Simulation summary

Calculations on Hf2AlC in R3m with HSE06 hybrid DFT yield a cell volume per atom of 16.6 Å^3/atom.
With r2SCAN meta-GGA, we obtain for Ni2ZnGe2 in P-3m1 a nickel 3d density of states at the Fermi energy per eV per nickel atom of 0.26, a zinc 3d density of states at the Fermi energy per eV per zinc atom of 0.007, a germanium 4s density of states at the Fermi energy per eV per germanium atom of 0.022 and a germanium 4p density of states at the Fermi energy per eV per germanium atom of 0.21.
Calculations on Na6Cu9(PO4)8 in P-1 with r2SCAN+U yield a μ_0M_s of 0.019 T.
With r2SCAN with the gap of HSE06, with independent particles, we obtain for Li2Ti4O9 in P21/m a 365 nm k value of the film of 0.00 and a film refractive index at 365 nm of 2.24.
With r2SCAN+U+rVV10, we obtain for RbNa2MnI6 in P1 a DOS(EF) of 0.052 per eV per atom.
With DFT (PBEsol), we obtain for GaAlNP in R3m a compression modulus of 109 GPa.
With r2SCAN meta-GGA, we obtain for CoAuBi3 in P21/m (+2% biaxial strain in the (001) plane, other dimensions held) a DOS near EF (about ±0.2 eV) of 0.591 states/eV per atom, an energy relative to the unstrained structure of 7.572 meV atom⁻¹ and an average in-plane stress (σxx + σyy)/2 (tensile > 0) of 2.331 GPa.
With DFT-LDA, we obtain for Fe substituting for V in V3Co in Pm-3n (1 in 24) (remark: doubtful: it includes the strain energy of another functional's geometry) an energy of substitution of 0.06 eV.
Calculations on Ba2PdAu3Ge4 in P-4m2 with r2SCAN meta-GGA yield a ⟨V_Bader⟩(Ba) of 25.0 Å3, a ⟨V_Bader⟩(Pd) of 21.4 Å3, a ⟨V_Bader⟩(Au) of 25.2 Å3 and a ⟨V_Bader⟩(Ge) of 19.2 Å3.
With r2SCAN meta-GGA, we obtain for U3Cu3Sb4 in I-43d an electric field gradient Vzz at Cu of -0.47 ×10²¹ V/m², a ηQ(Cu) of 0.37, an unsigned quadrupole coupling constant (QCC) of Cu of 2.52 MHz, a highest ν_NQR(Cu) of 1.29 MHz, an electric field gradient Vzz at Sb of -17.1 ×10²¹ V/m² and a ηQ(Sb) of 0.21.
Calculations on MgFeV(P2O7)2 in P1 with r2SCAN+U and HSE06 (remark: signs depend on the cell's orientation) yield a piezoelectric stress coefficient e11 of -0.09 C/m2, a piezoelectric stress coefficient e12 of -0.05 C/m2, a piezoelectric stress coefficient e13 of 0.04 C/m2, a piezoelectric stress coefficient e14 of 0.12 C/m2, a piezoelectric stress coefficient e15 of -0.01 C/m2 and a piezoelectric stress coefficient e16 of -0.02 C/m2.
With r2SCAN meta-GGA, we obtain for PrErS3 in P21/m an electron effective mass of 0.46 m_e.
Calculations on Sr2OsH6 in Fm-3m with r2SCAN+D3(BJ)-ATM yield a ⟨ε∞⟩ of 4.004, an orientationally averaged refractive index in the long-wavelength limit of 2.001 and an optical anisotropy Δn (ne − no) of 0.000.
With r2SCAN+U, we obtain for RbMgPuCl6 in P-31c a net magnetic moment μ of 0.56 μB/atom.
Calculations on InTa4Se4S4 in F-43m with r2SCAN meta-GGA yield an atomisation energy per atom of 5.33 eV atom⁻¹ and a formation energy E_f calculated with spin–orbit coupling (SOC) of -1.013 eV atom⁻¹.
Calculations on Cs3Na3Bi2 in P3m1 with r2SCAN+rVV10 yield an E_form of -0.48 eV atom⁻¹.
With r2SCAN meta-GGA, we obtain for Sc14HfTi in Amm2 a scandium 3d density of states at the Fermi energy per eV per scandium atom of 0.73, a hafnium 5d density of states at the Fermi energy per eV per hafnium atom of 0.85 and a titanium 3d density of states at the Fermi energy per eV per titanium atom of 1.07.
With r2SCAN+rVV10, we obtain for C14H13N3O3 in Cc a distance to the convex hull of 256 meV atom⁻¹, an atomisation energy per atom of 5.04 eV atom⁻¹ and a ρ of 1.51 g/cm^3.
Calculations on CaAg6Ga4 in P-6m2 with r2SCAN meta-GGA yield a plasma frequency of 5.62 eV, a root mean square (RMS) electron velocity on the Fermi surface of 8.02 ×10⁵ m/s, a ρ0 × λ of 13.6 ×10⁻¹⁶ Ω m², a plasma frequency along the direction where it is lowest of 5.17 eV, a highest plasma frequency ωp in any direction of 6.44 eV and a ρ × λ (best axis) of 10.8 ×10⁻¹⁶ Ω m².
With PBEsol + SOC, we obtain for Au2Bi in Fd-3m a ħω_ph at 50% of cumulative ρ(77 K) of 5.2 meV.
With r2SCAN meta-GGA, we obtain for Sr2MgRhO6 in I4/m a Weiss temperature θW of -307 K.
Calculations on AgInTeSe in I212121 with HSE06 + SOC yield a Seebeck coefficient Sa of the undoped material at 600 K of -499 μV/K, a Seebeck coefficient Sa of the undoped material at 900 K of -332 μV/K, a thermopower S (undoped, b direction, 600 K) of -488 μV/K, a thermopower S (undoped, b direction, 900 K) of -320 μV/K, a Seebeck coefficient along c at zero doping and T = 600 K of -504 μV/K and a Seebeck coefficient along c at zero doping and T = 900 K of -338 μV/K.
Calculations on HfMoSb4 in Cm with HSE06 hybrid DFT yield an E_form of -0.28 eV atom⁻¹.
Calculations on a Mg atom occupying a La lattice site in H-LaBO3 in P21/m with r2SCAN with HSE06 band edges (remark: further charges may be stable) yield a zero-phonon line (ZPL) for electron capture at q = 0 of 4.99 eV, a reorganisation energy λ for electron capture by a centre of charge 0 of 1.58 eV, a mean phonon energy Eph for capture of an electron by the 0 charge state of 75 meV, a classical electron capture barrier for charge state 0 of 1.84 eV, a PL band maximum ħω_max for radiative capture of a CBM electron in charge state 0 of 3.41 eV and a PL band width W(300 K) for electron capture by the 0 state of 0.85 eV.
Calculations on Y2Pt4AuSi3 in P-4m2 with r2SCAN meta-GGA yield a plasma frequency of 4.50 eV, a root mean square (RMS) electron velocity on the Fermi surface of 4.90 ×10⁵ m/s, a ρ0 × λ of 12.4 ×10⁻¹⁶ Ω m², a plasma frequency along the direction where it is lowest of 3.53 eV, a highest plasma frequency ωp in any direction of 4.91 eV and a ρ × λ (best axis) of 10.4 ×10⁻¹⁶ Ω m².
With r2SCAN with HSE06 band edges, we obtain for an YAs/c-BN(001) stack (remark: this method failed its lab check) an n-type SBH of 3.59 eV and a p-type SBH of 2.20 eV.
With r2SCAN meta-GGA, we obtain for ZrNiPdAl5 in I4mm a reflectivity for light of wavelength 450 nm of 50 %, a reflectivity for light of wavelength 550 nm of 51 %, a reflectivity for light of wavelength 633 nm of 55 % and a reflectivity for light of wavelength 650 nm of 55 %.
Calculations on Cu4Zn3Ga2 in R-3m with r2SCAN meta-GGA yield a stiffness coefficient c11 of 189 GPa, a stiffness coefficient c12 of 94.6 GPa, a stiffness coefficient c13 of 57.1 GPa, a stiffness coefficient c33 of 222 GPa, a stiffness coefficient c44 of 34.6 GPa and a stiffness coefficient c14 of 29.9 GPa.
With DFT (PBEsol), we obtain for PbSi4 in Imm2 a DOS near EF (about ±0.2 eV) of 0.067 states/eV per atom, an isotropic shear modulus μ (Hill approximation) of 43.29 GPa, a modulus of elasticity (Hill average) of 108.1 GPa, a Poisson's ratio (Voigt–Reuss–Hill average) of 0.248, a longitudinal sound velocity vl (polycrystalline) of 5.316 km/s and an aggregate shear-wave velocity VS of 3.075 km/s.
Calculations on hexagonal antiperovskite Ba3BiN with r2SCAN+rVV10 yield a Ba 5p PDOS per atom integrated over occupied states of 6.0, a Ba 5p-band center vs. VBM (occupied states) of -13.27 eV, a Bi 6s PDOS per atom integrated over occupied states of 1.8, a Bi 6s-band center vs. VBM (occupied states) of -9.56 eV, a Bi 6p PDOS per atom integrated over occupied states of 4.8 and a Bi 6p-band center vs. VBM (occupied states) of -1.09 eV.
Calculations on ilmenite-type TiNiO3 with B1WC (remark: not the ground state) yield a net magnetic moment μ of 0.40 μB/atom. In experiments on it, the saturation moment per atom is 0.446 μB (in a saturating field, 1.5 K, pulsed-field magnetisation).
Calculations on post-aragonite SrCO3 with DD-RSH-CAM with spin-orbit coupling yield a calculated DD-RSH-CAM minimum direct gap minus fundamental gap of 0.12 eV.